Computed values

triclinic Mg18GeSe6S13 (P1, No. 1) by r2SCAN+rVV10 => magnetic moment per atom 0.00 μ_B/atom
tetragonal trisodium hexafluoroaluminate (I4/mmm, No. 139), at p = 15 GPa by HSE06+BSE => lowest direct exciton binding energy 1.813 eV, energy of the first bright exciton 6.652 eV, RI at 589 nm (incl. excitons) 1.390 [measured: Na3AlF6 (P21/c) at ambient pressure: refractive index = 1.35 (at 5000 nm)]
hexagonal ordered Mg0.5Zn4.5Ag (P6/mmm, No. 191) by r²SCAN => unscreened Drude ħω_p 7.62 eV, first (lowest) plasmon energy 11.15 eV, LSPR quality factor −ε′/ε″ (λ = 633 nm) 0.80, solar-weighted absorptance of an optically thick sample 20 %, daylight transmittance of a 10 nm film 12 %, hyperbolic window width 0.00 eV
KNaPa2O6 (R3) by r²SCAN => convex hull distance ΔE_hull 25 meV per atom, atomization energy per atom 6.49 eV per atom, mass per unit volume 6.57 g/cm³, formation energy per atom including spin-orbit coupling -3.339 eV per atom
orthorhombic PuRbTeBr2 (Cmcm, No. 63) by r2SCAN+rVV10 => Js 0.31 T
marcasite iron disulphide, hole carriers by HSE06 + spin-orbit coupling => Seebeck coefficient (1e+18 cm⁻³ doping, 300 K) 498 μV K⁻¹, Seebeck coefficient (1e+19 cm⁻³ doping, 300 K) 303 μV K⁻¹, Seebeck coefficient (1e+20 cm⁻³ doping, 300 K) 128 μV K⁻¹, Seebeck coefficient (1e+21 cm⁻³ doping, 300 K) 38 μV K⁻¹
monoclinic ordered RaI1.5Br0.5 (C2/m, No. 12) by r2SCAN+rVV10 => volume 47.4 Å³ per atom
orthorhombic Ru2HfSc2 (Cmmm, No. 65) by r²SCAN => interband ε2 at 0.5 eV 21, interband ε2 at 0.75 eV 14, interband ε2 at 1 eV 16, interband ε2 at 1.25 eV 20, interband ε2 at 1.5 eV 22, interband ε2 at 2 eV 22
cubic RuMoVNb (F-43m, No. 216) by r²SCAN => reflectivity for light of wavelength 450 nm 64 %, reflectivity for light of wavelength 550 nm 61 %, reflectivity for light of wavelength 633 nm 63 %, reflectivity for light of wavelength 650 nm 64 %
Ca2Nb2O7 (C2/m) by HSE06 => computed direct band gap 5.786 eV
monoclinic InFe4Y4 (C2/m, No. 12) by r²SCAN (remark: metallic, and in good metals electrons carry most of the heat) => ratio of bulk modulus to shear modulus 2.22, P-wave velocity VP 4.17 km s⁻¹, vt 2.21 km s⁻¹, vm 2.47 km s⁻¹, Debye temperature 264 K, κph,min 0.61 W/(m·K)
orthorhombic SnTiPt2 (Cmcm, No. 63) by r²SCAN => DOS at the Fermi level (SOC included) 0.46 per eV per atom
manganese aluminium boride MAB phase by LDA => electronic DOS in a window of about ±0.4 eV centered on the Fermi energy 0.615 states/eV per atom, spin polarisation near the Fermi level 20.34 %, largest on-site spin moment 0.446 μ_B [measured: ordered moment = 0.71 μB (for Mn, 1.6 K, neutron powder diffraction)]
orthorhombic Zn5V (Cmmm, No. 65) by PBEsol+DMFT => maximum PM-phase persistent d-shell moment 1.040 μ_B, maximum instantaneous local moment of a d shell 2.255 μ_B, quasiparticle mass enhancement factor m*/mb 1.905
Fe4GaSb (P-62m) by r²SCAN => heat of formation 0.07 eV per atom
orthorhombic CoTi2 (Cmcm, No. 63) by r²SCAN => average interband ε₂ between 800 and 2500 nm 45
orthorhombic Sc2KF7 (Cmmm, No. 65), F_i defect by HSE06 => (+1/0) defect level above the top of the valence band 0.50 eV, donor ionization energy (+1/0) 7.84 eV, acceptor ionization energy (0/-1) 2.13 eV, (0/-1) defect level below the bottom of the conduction band 6.21 eV
orthorhombic Ir3Y2Si5 (021) surface (Ibam, No. 72), outermost layer Ir3Y2Si5, subsurface Ir3Y2Si5 by r²SCAN => perpendicular relaxation of the outermost yttrium atoms away from the slab's central plane -0.11 Å
orthorhombic Au4SrSi (Cmcm, No. 63) by r²SCAN => resistivity × MFP, worst axis 40.9 ×10⁻¹⁶ Ω m²
hexagonal yttrium selenide fluoride (P6_3mc, No. 186) by r²SCAN => unit-cell parameter a 4.008 Å, lattice parameter c 9.032 Å, mass per unit volume 4.940 g/cm³, ⟨dNN⟩ 2.525 Å
monoclinic CdSnMg2Se4 (C2/m, No. 12), -1.5% (010) biaxial strain by PET-MAD-S 1.6 (machine-learned potential) => volume 22.4 Å³ per atom
monoclinic ordered InTe0.75Se0.25 (10-1) surface (P2/c, No. 13), outermost layer In4Te3Se, subsurface In4Te3Se by r2SCAN+rVV10 => isotropic surface stress f (tensile positive) 1.4 N/m
tetragonal Ga4GeSb2Te (I-42m, No. 121) by HSE06 => computed bandgap 0.91 eV
YAg8Al4 (I4/mmm) by r²SCAN => electric field gradient (EFG) Vzz at yttrium nuclei 1.39 ×10²¹ V/m², quadrupole asymmetry parameter for yttrium 0.00, electric field gradient (EFG) Vzz at aluminum nuclei -0.74 ×10²¹ V/m², quadrupole asymmetry parameter for aluminum 0.40, absolute value of eQV_zz/h at the aluminum nucleus 2.61 MHz, highest NQR transition frequency for Al 0.760 MHz
monoclinic SrVO6P (P2_1/c, No. 14) by r²SCAN => second-order elastic constant C46 -3.2 GPa
orthorhombic IrNi14Mg (Amm2, No. 38) by r²SCAN => Ni 3d contribution to N(EF) in states per eV per Ni atom 1.11, Ir 5d contribution to N(EF) in states per eV per Ir atom 0.81
orthorhombic PtCoRh6 (Cmmm, No. 65) by PBEsol+DMFT => maximum PM-phase persistent d-shell moment 1.300 μ_B, maximum instantaneous local moment of a d shell 1.847 μ_B, quasiparticle mass enhancement factor m*/mb 1.770
trigonal Cd3Se2Te (P3m1, No. 156) by HSE06 => heat of formation -0.68 eV per atom
hexagonal SnTi6Sb2 (P-62m, No. 189) by vdW-DF-C09 (remark: doubtful: the average over energy may be far from the value at the Fermi level itself, and can even change the other way) => electronic DOS in a window of about ±0.2 eV centered on the Fermi energy 0.696 states/eV per atom
trigonal AgAcSO6 (P312, No. 149) by rMS-RPBEl => reflectance at 589 nm 35.23 %, 589 nm refractive index 0.894, k at 589 nm 1.391, 193 nm refractive index 1.981, k at 193 nm 0.269
ErPdSn (P-62m) by r²SCAN => Er 5d contribution to N(EF) in states per eV per Er atom 0.39, Pd 4d contribution to N(EF) in states per eV per Pd atom 0.13, Sn 5s contribution to N(EF) in states per eV per Sn atom 0.034, Sn 5p contribution to N(EF) in states per eV per Sn atom 0.25
tetragonal TlPd5As (001) surface (P4/mmm, No. 123), outermost layer PdTl, subsurface 2 Pd and, on the other side, outermost layer 2 Pd, subsurface As by r²SCAN => average surface energy 1.18 J m-2, half the trace of the mean surface stress tensor (tensile positive) 1.8 N/m